DFT results

Compound & Space group & Case & Functional & Remark & Result & experiment \\
\hline
Ca$_4$Bi$_2$O$_9$ & P$\bar{3}$c1, no. 165 & at 300 K & r²SCAN & - & a-axis phonon thermal conductivity κ$_{ph}$ 6.1 W m⁻¹ K⁻¹; κ$_L$,b 6.1 W m⁻¹ K⁻¹; κ$_{lat}$ (c axis) 5.2 W m⁻¹ K⁻¹ & - \\
MoAs$_2$ (molybdenum diarsenide) & C2/m, no. 12 & - & r²SCAN & - & Drude plasma frequency 2.79 eV; √⟨v_F²⟩ 4.01 ×10⁵ m/s; ρ·λ 27.0 ×10⁻¹⁶ Ω m²; lowest Drude plasma frequency 1.91 eV; largest principal plasma frequency 3.78 eV; best-axis ρλ 16.0 ×10⁻¹⁶ Ω m² & - \\
Ti2Se3S & Pm & - & r2SCAN+rVV10 & - & elastic shear modulus 25.4 GPa; elastic modulus (E) 62.1 GPa; ν 0.22; ρ 4.71 g/cm³; hydrostatic bulk modulus 30.9 GPa; A^U 2.9 & - \\
a-Al$_{15.9}$B$_{11}$Si$_{11}$O$_{62.2}$ & - & - & r2SCAN+rVV10 & a learned potential made the glass & mass density 2.439 g/cm³; elastic modulus (E) 71.178 GPa; mean coordination of the cations 3.842; mean bond length ⟨d⟩ 1.645 angstrom; energy of formation ΔE$_f$ -2.913 eV per atom & - \\
Mo2NiIr & Pmm2 & - & r²SCAN & - & DOS at the Fermi level (SOC included) 0.69 per eV per atom & - \\
LuScS2O6ClF & Pm & - & r²SCAN & - & static dielectric constant 9.6 & - \\
HgCd4S5 & I-4 & - & HSE & - & computed minimum direct energy gap 1.77 eV & - \\
ordered Hf$_{0.75}$Zr$_{0.25}$O$_2$ & P1, no. 1 & Zr monovacancy (VZr) & HSE & - & (-4/-2) thermodynamic transition level above the valence band edge 1.93 eV; (-4/-2) thermodynamic transition level below the conduction band edge 3.85 eV & - \\
PaPt$_3$ & P6$_3$/mmc, no. 194 & - & r²SCAN & - & resistivity–mean free path product along the worst axis 30.0 ×10⁻¹⁶ Ω m² & - \\
MgCdSn$_2$As$_4$ & I$\bar{4}$, no. 82 & H interstitial (H$_{\mathrm{i}}$), in the growth that favours it most & r2SCAN+rVV10 with HSE06 band edges & - & ΔE$_f$(q = +1) with the Fermi energy at the VBM 0.83 eV; ΔE$_f$(q = 0) with the Fermi energy at the VBM 1.67 eV; ΔE$_f$(q = -1) with the Fermi energy at the VBM 2.70 eV & - \\
Ta$_2$RuCo & P4/mmm, no. 123 & - & WC & - & density of electronic states g(E) within roughly 0.4 eV on either side of the Fermi level 0.937 states/eV per atom; largest atomic spin magnetic moment 1.173 Bohr magnetons & - \\
CeLaCs2S4 & P2/m, #10 & - & r2SCAN+rVV10 & - & energy above the hull (EAH) 3 meV atom⁻¹; E$_{coh}$ per atom 4.97 eV per atom; ρ 4.38 g/cm³ & - \\
Sc$_3$Ir$_2$Au & P4/mmm, no. 123 & - & r²SCAN & - & elastic tensor component C$_{11}$ 250 GPa; elastic tensor component C$_{12}$ 95.2 GPa; elastic tensor component C$_{13}$ 117 GPa; elastic tensor component C$_{33}$ 205 GPa; elastic tensor component C$_{44}$ 69.4 GPa; elastic tensor component C$_{66}$ 59.2 GPa & - \\
Ba2LuSi2O2Se4F3 & P4/mmm & - & r²SCAN & - & ρ 4.33 g/cm³; energy relative to competing phases 235 meV atom⁻¹; E$_{coh}$ per atom 5.09 eV per atom & - \\
fct iron platinum & - & - & optB86b-vdW & - & Fe spin moment 2.95 Bohr magnetons; Pt spin moment 0.00 Bohr magnetons & ordered moment 2.8 μB (for Fe, by neutron diffraction, on a bulk sample) \\
K$_4$Mg$_2$PbSn & Amm2, no. 38 & - & HSE & - & computed bandgap 0.24 eV & - \\
CsBaNp2O7 & P4/mmm & - & r2SCAN shifted to the HSE06 gap & - & real part of the refractive index at 589 nm with the electric field perpendicular to c 2.49; refractive index along the c axis at 589 nm 2.10 & - \\
Ca2CuSn6 & Amm2 & - & r²SCAN & metallic, and in good metals electrons carry most of the heat & B/G ratio 1.64; compressional wave velocity 3.81 km/s; shear-wave speed c$_s$ 2.21 km/s; mean sound velocity v$_m$ 2.45 km/s; T$_{Debye}$ 245 K; glass limit of κ$_{lat}$ 0.52 W m⁻¹ K⁻¹ & - \\
4H-SiC covered by a-Hf$_{0.5}$In$_{0.5}$O$_{1.5}$N$_{0.17}$ & - & - & r2SCAN with hybrid band edges & a learned potential made the glass & valence band offset ΔE$_v$ (positive if lower in Hf$_{0.5}$In$_{0.5}$O$_{1.5}$N$_{0.17}$) 1.502 eV & - \\
Al$_7$P$_4$As$_2$Sb & R3m, no. 160 & on the lattice of Ga7P4As2Sb & HSE & - & computed lowest direct bandgap 1.440 eV & - \\
C$_2$H$_4$LiN$_5$O$_6$ & C2/c, no. 15 & - & r2SCAN+rVV10 & - & energy above the hull (EAH) 488 meV atom⁻¹; E$_{coh}$ per atom 4.27 eV per atom; ρ 1.89 g/cm³ & - \\
CaAl4O7 & C2/c & Al on Ca's site, in the growth that favours it most & r2SCAN with HSE06 band edges & further charges may be stable & ΔE$_f$(q = +1) with the Fermi energy at the VBM -1.40 eV; ΔE$_f$(q = -1) with the Fermi energy at the VBM 9.21 eV & - \\
chalcopyrite MgSnSb$_2$(112) & - & - & r²SCAN & - & surface energy γ 0.50 J/m^2 & - \\
Ag$_5$Al$_6$ & Cm, no. 8 & - & r²SCAN & - & K$_0$ 100 GPa & - \\
Ag$_3$Ni$_2$RhO$_6$ & C2/m, no. 12 & - & r2SCAN+U & - & resistivity–mean free path product along the worst axis 44.8 ×10⁻¹⁶ Ω m²; degree of spin polarization of the current 100 % & - \\
La2CuAu3Al4 & P-4m2 & - & r²SCAN & - & average volume per atom 20.3 Å³/atom & - \\
cubic TiW(100) [bcc (100)] on top of cubic ZrN(100) & - & - & r2SCAN+rVV10 & - & W$_{sep}$ 4.84 J/m^2; shortest interatomic distance across the interface 2.09 angstrom; ΔΦ (TiW relative to ZrN) 1.58 eV & - \\
GaAlSb2 & P-4m2 & Si on Al's site, in the growth that favours it most & r2SCAN+rVV10 with HSE06 band edges & - & ΔE$_f$(q = +1) with the Fermi energy at the VBM 0.14 eV; ΔE$_f$(q = 0) with the Fermi energy at the VBM 1.23 eV; ΔE$_f$(q = -1) with the Fermi energy at the VBM 2.75 eV & - \\
Ba$_2$AsS$_3$I & Pnma, no. 62 & - & r2SCAN+rVV10 & - & net magnetization 0.00 Bohr magnetons per atom & - \\
Ag$_2$VO$_3$(OH) & P2$_1$, no. 4 & (11$\bar{2}$) surface & r2SCAN+rVV10 & - & surface energy γ 0.55 J/m^2 & - \\
BaF$_3$ & P2$_1$/m, no. 11 & - & r²SCAN & - & elastic tensor component C$_{46}$ -1.5 GPa & - \\
Hf5S8 & R-3m & (01-12) surface, ending in Hf2S4 over Hf3S4 & r²SCAN & - & work function φ 4.44 eV & - \\